Computed values

With DFT-r2SCAN, we obtain for TlC3ON3 (space group C2/c) a gap slope with pressure of -143 meV/GPa, a theoretical gap slope with log volume of 1.77 eV, a theoretical least direct gap slope with log volume of 1.51 eV and a hydrostatic bulk modulus of 12.4 GPa.

With DFT-PBEsol, we obtain for AlCu6 (space group C2/m) a theoretical band gap of 0.00 eV.

With HSE06+SOC, we obtain for electrons in 3R beta-CuSCN (space group R3m) a highest power factor over relaxation time (300 K) of 27 ×10¹⁰ W/(m K² s), a highest power factor over relaxation time (600 K) of 63 ×10¹⁰ W/(m K² s) and a highest power factor over relaxation time (900 K) of 90 ×10¹⁰ W/(m K² s).

Calculations on CuSc3O5 (space group P3m1) with DFT-r2SCAN yield a density of 4.07 g/cm³, an energy above competing phases of 75 meV/atom and a cohesive energy of 6.58 eV/atom.

Calculations on Na2Fe3Cl8 (space group R-3) with r2SCAN+U yield a distance to the next valence band of its spin of 0.00 eV.

With DFT-PBEsol, we obtain for barium molybdate(VI) (BaMoO4) (space group I4_1/amd) a transverse speed of sound in a polycrystal of 1.850 km/s and an elastic Debye temperature of 234.1 K. As measured, BaMoO4 (I41/a) has a Debye temperature of 295 K (calorimetric, relaxation calorimetry at very low temperatures).

Calculations on SrCu (space group R-3m) (under uniaxial strain of -1% in the [0001] direction) with DFT-r2SCAN yield a density of states within about 0.2 eV of the Fermi level of 0.537 states/eV per atom, a mean Fermi velocity of 5.182 10⁵ m/s, an energy relative to the unstrained cell of 0.341 meV/atom and a uniaxial stress, positive in tension of -0.348 GPa.

With DFT-r2SCAN, we obtain for BeO (space group P42/mnm) a field gradient Vzz (Be) of 0.177 ×10²¹ V/m², a field gradient's asymmetry (Be) of 0.74, a quadrupole coupling size (Be) of 0.227 MHz, a highest NQR line (Be) of 0.123 MHz, a field gradient Vzz (O) of -1.00 ×10²¹ V/m² and a field gradient's asymmetry (O) of 0.77. In the lab, BeO (P63mc) shows a quadrupole coupling of 0.0394 MHz (for Be, for ⁹Be, by nuclear magnetic resonance, on a single crystal).